Compound  Space group  System  Theory  Result  experiment
HfTiC₂  P4/mmm  -  RPBE  average DOS within approximately ±0.2 eV of the Fermi level 0.146 states/eV per atom  -
EuIr₂P₂  P3₂21  -  r²SCAN  computed band gap 0.30 eV  -
In  I4/mmm  [100] axis strained uniaxially by +1.2%  PBE+D3  average DOS within approximately ±0.2 eV of the Fermi level 0.454 states/eV per atom; average Fermi velocity 14.65 10⁵ m/s; polarization-averaged intraband plasma energy 10.43 eV; directionally averaged resistivity–mean free path product 7.143 10⁻¹⁶ Ω m²  unstrained In (I4/mmm): plasma energy 10.9 eV (unrestricted Drude plus two-Lorentz fit)
alpha-MnS  -  -  r²SCAN+rVV10 fit to orders, Monte Carlo  Néel temperature from energy mapping 206 K  Néel temperature 165 K (fcc lattice of Mn ions)
ScAlN₂  P4̄m2  -  GGA-PBEsol  electron effective mass m* 0.61 m_e  -
alpha-NaAlO2  R-3m  -  r²SCAN  crystallographic density Dx 3.64 g/cc; formation energy ΔEcp relative to the most competing phases 25 meV/atom  density 3.61 g/cm³ (α-NaFeO2 type, high-pressure form, synthesised at 110 kbar and 900 C)
NaCu₄As₂  R3̄m  -  r²SCAN  crystallographic density Dx 6.26 g/cc; cohesive energy 3.39 eV per atom; density of states at the Fermi level 0.28 per eV per atom  -
Cs₂Rb₃AgAu₄  R3̄m  -  r²SCAN+rVV10  net magnetic moment μ 0.00 μB/atom  -
Ca3NSb  Pm-3m  -  GGA-PBEsol  harmonic average of the effective mass of holes over crystal directions 0.139 m_e; Hill shear modulus 53.06 GPa; Young's modulus E in the Hill approximation 124.0 GPa; second-order elastic constant C11 134.7 GPa; second-order elastic constant C12 26.11 GPa  -
Fe₃Se₄Br  Pmn2₁  -  r²SCAN+rVV10  maximum atomic magnetic moment μ_max 3.12 μ_B; saturation magnetisation μ_0M_s 0.57 T  -
monoclinic Li₂CO₃  -  -  HSE06@PBE  computed band gap 7.22 eV  optical gap 7.5 eV (roughly, between 7.1 and 7.6 eV by the onset's assumed shape, at 295 K, by reflection electron energy loss spectroscopy)
DyOF  R-3m  -  r²SCAN  crystallographic density Dx 8.37 g/cc; formation energy ΔEcp relative to the most competing phases -33 meV/atom  DyOF (phase not stated): density 8.18 g/cm³
SeCl4  I41/amd  -  r²SCAN  net magnetic moment μ 0.00 μB/atom  -
TiAlN₂  P4̄m2  -  MACE-MPA-0 (machine-learned potential)  frequency of the lowest Γ-point optical mode (negative values denote imaginary frequencies) 213.6 cm⁻¹  -
CaAu₄Bi  F4̄3m  -  r²SCAN  net magnetic moment μ 0.00 μB/atom  -
matlockite-type PbBrF  -  -  a fit to the RPA's screening (on r²SCAN's bands)  reciprocal screening length 1.26 Å⁻¹  -
Sc(BH₄)H₂  P3̄  -  GGA-PBE  mean atomic volume 8.9 Å³/atom  -
YLi₂B₂C  I4/mmm  -  GGA-PBE  computed band gap 0.00 eV  -
Hf3BN  R-3m  -  PET-OMAD, quasi-harmonic to first order (on a structure that the potential relaxed and DFT didn't)  average linear thermal expansion coefficient at room temperature (machine-learning potential) 6.4 ppm/°C; linear thermal expansivity α averaged over 300–1000 K with a machine-learned force field 7.3 ppm/°C; average Grüneisen parameter at room temperature from a machine-learning potential 1.30; a-axis CTE at room temperature (MLIP) 6.9 ppm/°C; coefficient of thermal expansion in the b direction at room temperature calculated with a machine learning interatomic potential 6.9 ppm/°C; thermal expansion coefficient along the c axis at room temperature from a machine-learned potential 5.4 ppm/°C  -
VGeSi  Fdd2  +0.75% uniaxial strain along [100]  r²SCAN  average DOS within approximately ±0.2 eV of the Fermi level 0.538 states/eV per atom; strain energy 0.707 meV/atom; uniaxial stress (tension positive) 2.261 GPa  -
In₂AsN  P4̄m2  -  GGA-PBEsol  polycrystalline transverse sound velocity 2.045 km s⁻¹; ΘD (elastic) 247.8 K  -
KYS₂  R3̄m  -0.75% equibiaxial strain in (0001)  GGA-PBEsol  mean atomic volume 24.7 Å³/atom  unstrained KYS2 (R-3m): volume 25.54 Å³/atom (293 K, diffraction)
rock salt NbC  Fm3̄m  +2% equibiaxial strain in (001)  r²SCAN  mean atomic volume 11.6 Å³/atom  unstrained NbC (Fm-3m): volume 11.16 Å³/atom (diffraction)
CaSn2  P-3m1  -  r²SCAN  computed band gap 0.00 eV  -